Ga(H2PO2)3 (R-3) by r2SCAN meta-GGA => average volume per atom 11 Å^3/atom
LiPbIrF6 (P312) by r2SCAN meta-GGA => average volume per atom 14 Å^3/atom
MoPt2 (Immm) by PET-OMat-S (machine-learned potential) => average volume per atom 15 Å^3/atom [lab value: volume = 14.77 Å³/atom (diffraction)]
antifluorite lithium selenide (Fm-3m), at 2 GPa by r2SCAN+SOC => average volume per atom 17 Å^3/atom [lab value: Li2Se (Fm-3m) at ambient pressure: volume = 18.05 Å³/atom (diffraction)]
zinc-blende AlP (F-43m), -1% uniaxial strain along [001] by PET-OMAD-S (machine-learned potential) => average volume per atom 20 Å^3/atom
La3O4Br (Cmcm) by r2SCAN+rVV10 => average volume per atom 21 Å^3/atom
CsNa4AuSn4 (I-4) by r2SCAN meta-GGA => average volume per atom 34 Å^3/atom
WMoC (I41md) by DFT (PBEsol) => average volume per atom 12 Å^3/atom